crystal, space group, case, functional, remark, result, expt.
Sc6CN2, No. 12, -, vdW-DF3-opt1, -, density of states N(E) averaged over approximately EF ± 0.2 eV 0.623 states/eV per atom, -
perovskite calcium stannate, -, -, PBEsol, -, atomic volume 12.4 Å3/atom, volume 12.42 Å³/atom (diffraction)
FePbNaO4, No. 26, -, r²SCAN+U, -, convex hull distance ΔE_hull 27 meV per atom; density 6.90 g/cm3; formation energy E_f calculated with spin–orbit coupling (SOC) -1.446 eV/atom, -
magnesium orthogermanate (Mg2GeO4), No. 227, Mg vacancy defect, r²SCAN with HSE06 band edges, further charges may be stable, E(-2/-1) - E_VBM 2.49 eV; E_CBM - E(-2/-1) 2.73 eV, -